Calculated properties

tetragonal Hf₂TaIr in P4/mmm, No. 123 was studied in DFT (PBEsol), where its calculated energy band gap equals 0.00 eV. tetragonal CuAg₃Zn₄ in P4/mmm, No. 123 was studied in hybrid DFT (HSE06), where its calculated energy band gap equals 0.00 eV. Ag3TeF7 in Cmc21 was studied in DFT (r2SCAN), where its calculated energy band gap equals 2.47 eV. Within hybrid DFT (HSE06), tetragonal Ga₂Po₅ in I4/m, No. 87 is found to have a calculated energy band gap of 1.01 eV. Within hybrid DFT (HSE06), triclinic ScPSe₃S in P1̄, No. 2 is found to have a calculated energy band gap of 1.85 eV. Within hybrid DFT (HSE06), cubic Ba₂FeUO₆ in Fm3̄m, No. 225 is found to have a calculated energy band gap of 2.80 eV. triclinic MgCd₂Hg₂O₅ in P1, No. 1 was studied in DFT (r2SCAN), where its calculated energy band gap equals 0.00 eV. monoclinic Ca₄SmO(BO₃)₃ in Cm, No. 8 was studied in r²SCAN+rVV10 (remark: 4f levels left out), where its calculated energy band gap equals 5.04 eV. Within hybrid DFT (HSE06), tetragonal CaIn₂Te₄ in I422, No. 97 is found to have a calculated energy band gap of 1.37 eV. rhombohedral BaSn₂Sb₂ in R3̄m, No. 166 was studied in hybrid DFT (HSE06), where its calculated energy band gap equals 0.09 eV. rhombohedral SrIn₂CdCl₆ in R3, No. 146 (same cell size and shape as CaIn₂CdCl₆) was studied in hybrid DFT (HSE06), where its calculated energy band gap equals 4.42 eV. Within hybrid DFT (HSE06), monoclinic CrTaO₄ in C2/m, No. 12 is found to have a calculated energy band gap of 4.06 eV. In the lab, CrTaO4 (alloy, P42/mnm) shows a band gap of 2.82 eV (UV-vis diffuse reflectance). Within hybrid DFT (HSE06), monoclinic Cd₂Ge₂AsP₃ in C2, No. 5 (uniaxial [100] strain of +1%) is found to have a calculated energy band gap of 1.33 eV. rhombohedral Ga₃AlAsSb₃ in R3m, No. 160 (same cell size and shape as Ga₃AlPSb₃) was studied in DFT (r2SCAN), where its calculated energy band gap equals 0.00 eV. Within DFT (r2SCAN), tetragonal Fe₃Si₅ in I4/mcm, No. 140 (spin polarization neglected) is found to have a calculated energy band gap of 0.00 eV. tetragonal Fr₃Ag₂F₆ in I4/mmm, No. 139 was studied in hybrid DFT (HSE06), where its calculated energy band gap equals 0.00 eV. KAgCdS2 in P2/c was studied in hybrid DFT (HSE06), where its calculated energy band gap equals 2.98 eV. Experimentally, KAgCdS2 (alloy, P-3m1) has a band gap of 1.92 eV (diffuse reflectance). Within GW (G0W0@r²SCAN), rhombohedral Ba₂LuBiO₆ in R3̄, No. 148 is found to have a calculated energy band gap of 3.61 eV. rhombohedral Bi₂Se₃ in R3̄m, No. 166 was studied in r²SCANh, where its calculated energy band gap equals 1.21 eV. In experiments on it, the band gap is 0.27 eV (tetradymite, 298 K). rhombohedral Ga₃AlAs₃Sb in R3m, No. 160 (+2.4% shear, axes [0001] and [11̄00]) was studied in r²SCANh, where its calculated energy band gap equals 0.78 eV. tetragonal ordered Rb₀.₆Li₀.₄F in I4/mmm, No. 139 was studied in hybrid DFT (HSE06), where its calculated energy band gap equals 8.23 eV. A 2D form of hexagonal ordered InTe₀.₅Se₀.₅ in P6₃mc, No. 186 (2-layer-thick film) was studied in HSE06+D3, where its calculated energy band gap equals 1.50 eV. Within hybrid DFT (HSE06), a (010)-oriented monoclinic SrZn₂F₆ surface in C2/m, No. 12 (6.0 Å slab) is found to have a calculated energy band gap of 6.72 eV. Within sX-LDA, tetragonal PbSe₂ in I4/mcm, No. 140 (uniaxial [100] strain of -0.75%) is found to have a calculated energy band gap of 0.00 eV.